According to HSE06@PBE, stannous sulfate [Pnma, orthorhombic] has a calculated energy gap of 5.03 eV. Experimentally, VO2 (monoclinic M1, P21/c) has an optical gap of 0.6 eV (insulating phase). At the r²SCAN+U level, vanadium dioxide [P4/nmm, tetragonal] shows a calculated energy gap of 2.03 eV. Experiment gives Hf0.5Ti0.5O2 (orthorhombic, Pbcn) an optical gap of 3.42 eV (film, annealed, indirect allowed transition, XPS Hf:Ti 0.38:0.62, optical absorption). According to HSE06, ordered Hf₀.₅Ti₀.₅O₂ [I-4m2, tetragonal] (+2% (001) biaxial strain, out-of-plane dimension fixed) has a calculated energy gap of 3.65 eV. At the PBE0@PBE level, antifluorite rubidium sulfide [Fm-3m, cubic] (+1.6% equibiaxial strain in (001)) shows a calculated energy gap of 3.68 eV. As measured, unstrained Ca (Fm-3m) has a band gap of 0 eV (a metal, no gap). According to PBEsol, fcc Ca [Fm-3m] (-4.5% biaxial strain in the (001) plane) has a calculated energy gap of 0.00 eV. According to HSE06, potassium tetrafluoroaurate [Cc, monoclinic] has a calculated energy gap of 4.87 eV. When unstrained BP (adamantine, F-43m) is measured, the band gap is 2.0 eV (300 K). At the GW (G0W0@PBE) level, zinc-blende BP [F-43m] (+1.5% uniaxial strain along [111]) shows a calculated energy gap of 1.88 eV. At the PBEsol level, SrMg₃Hg [P4/nmm, tetragonal] shows a calculated energy gap of 0.00 eV. According to HSE06, Ca₃Lu₂Hf₃O₁₂ [P1, triclinic] has a calculated energy gap of 6.09 eV. In the lab, CdCr2S4 (spinel, Fd-3m) shows an optical gap of 1.57 eV (absorption edge). According to HSE06, spinel cadmium chromium sulfide [Fd-3m, cubic] (ferromagnetic) has a calculated energy gap of 1.98 eV. According to HSE06, RbBaAsO₄ [C2/m, monoclinic] has a calculated energy gap of 5.80 eV. As measured, unstrained Ga2O3 (C2/m) has a band gap of 4.8 eV (approximate). At the HSE06@PBE level, monoclinic gallium(III) oxide (+2.4% equibiaxial strain in (001)) shows a calculated energy gap of 3.62 eV. Experimentally, unstrained SiC (2H, P63mc) has a band gap of 3.2 eV. According to PBE, 2H-SiC [P63mc] (-1% biaxial strain in the (11-20) plane) has a calculated energy gap of 2.25 eV. According to r²SCAN, Sr2PbSbO6 [P21/c] has a calculated energy gap of 0.00 eV. According to MS2, InB₂N₂P [P3m1, trigonal] has a calculated energy gap of 0.00 eV. According to PBEsol, a (001)-oriented film of nickel hydride (~11 Å thick, outermost Ni replaced by Li) has a calculated energy gap of 0.00 eV.